Simulation summary

compound, symmetry, system, functional, mean atomic volume [Å^3/atom], lab value
tetragonal NbAs, I4_1md, under uniaxial strain of -2.25% in the [110] direction, LAK, 17.9, unstrained NbAs (I41md): volume = 17.39 Å³/atom (diffraction)
tetragonal Pd3CaGe, P4mm, -, DFT-PBEsol, 18.1, -
orthorhombic Zn5Ni2La, Immm, -, DFT-r2SCAN, 16.2, -
orthorhombic Cr3P4, Immm, -, DFT-PBEsol, 11.9, -